With r²SCAN+rVV10, we obtain for Cu1 Pt1 S2 (P4$_{2}$/mmc, tetragonal) a volume of 17.8 Å³/atom.
With r²SCAN+U, we obtain for Cu1 Fe1 O2 (I-42d, tetragonal) a volume of 11.9 Å³/atom. As measured, Cu1 Fe1 O2 (R-3m) has a volume of 11.41 Å³/atom (diffraction).
With vdW-DF, we obtain for F5 Nb1 (P4/n, tetragonal) a volume of 14.2 Å³/atom. In experiments on F5 Nb1 (C2/m), the volume is 14.72 Å³/atom (diffraction).
With GAM, we obtain for Ag4 Sn1 (C2/m, monoclinic) (+1.2% biaxial strain in the (100) plane) a volume of 20.1 Å³/atom.
With r²SCAN+rVV10, we obtain for C$_{9}$H$_{10}$O$_{4}$ (P-1, triclinic) a volume of 8.5 Å³/atom. In experiments on it, the volume is 8.94 Å³/atom (100 K, diffraction).
Calculations on Cr1 Mn2 Na2 S6 (C2/m, monoclinic) with r2SCAN meta-GGA yield a volume of 19.4 Å³/atom.
Calculations on Pd2 Zn3 (P-3m1, trigonal) with MACE-MPA-0 (machine-learned potential) yield a volume of 16.6 Å³/atom.
Calculations on Br2 K1 Li1 (Cmcm, orthorhombic) with r²SCAN+rVV10 yield a volume of 28.6 Å³/atom.
With r2SCAN meta-GGA, we obtain for Ba1 I6 In1 Sr1 Tl1 (R3, rhombohedral) a volume of 50.0 Å³/atom.
With GGA-PBEsol, we obtain for Ga1 Mo1 Rh2 (I4/mmm, tetragonal) a volume of 14.0 Å³/atom.
With r²SCAN+rVV10, we obtain for N2 Sr2 Y1 (R-3m, rhombohedral) a volume of 22.2 Å³/atom.
With PET-OMAD-S (machine-learned potential), we obtain for Cd2 Mg1 Se5 Sn2 (R-3m, rhombohedral) (R-3m order with 20% unlike pairs) a volume of 23.5 Å³/atom.
With MACE-MPA-0 (machine-learned potential), we obtain for Cd5 Hg3 Se4 Te4 (R3m, rhombohedral) a volume of 33.8 Å³/atom.
Calculations on Ca3 Mg1 (Pm-3m, cubic) with r2SCAN meta-GGA yield a volume of 36.8 Å³/atom.
Calculations on Ni3 Te4 (R-3m, rhombohedral) (at 20 GPa) with PET-OMAD-S (machine-learned potential) yield a volume of 16.9 Å³/atom.
Calculations on C$_{2}$H$_{6}$Br$_{5}$SeTa (Cmc2$_{1}$, orthorhombic) (+1.6% biaxial strain in the (100) plane) with HSE06+D3(BJ) yield a volume of 19.7 Å³/atom.
Calculations on C$_{12}$H$_{16}$Cl$_{2}$CuN$_{4}$O$_{4}$ (P2$_{1}$/c, monoclinic) with r²SCAN+rVV10 yield a volume of 9.8 Å³/atom.
With r²SCAN+SOC, we obtain for Ba1 Cu1 Sn1 (P4/nmm, tetragonal) a volume of 28.9 Å³/atom.
Calculations on Cl6 Hg3 Sn1 Te2 (C2/m, monoclinic) with r²SCAN+rVV10 yield a volume of 29.2 Å³/atom.
With HSE06+D3, we obtain for B1 F7 S1 (R3, rhombohedral) a volume of 18.4 Å³/atom. When B1 F7 S1 (Pnma) is measured, the volume is 13.77 Å³/atom (diffraction).
Calculations on Ac1 Co1 O6 Rh1 (P312, trigonal) with r²SCAN+U yield a volume of 13.2 Å³/atom.
Calculations on Al1 Mg1 Pb2 Y1 (P3m1, trigonal) with r2SCAN meta-GGA yield a volume of 27.2 Å³/atom.
With r2SCAN meta-GGA, we obtain for Ac1 Li2 Na1 P2 (P-3m1, trigonal) a volume of 20.3 Å³/atom.
Calculations on Sn3Si3C4Ge2 (Cm) (+0.8% biaxial strain in the (001) plane) with MACE-MPA-0 (machine-learned potential) yield a volume of 16.9 Å³/atom.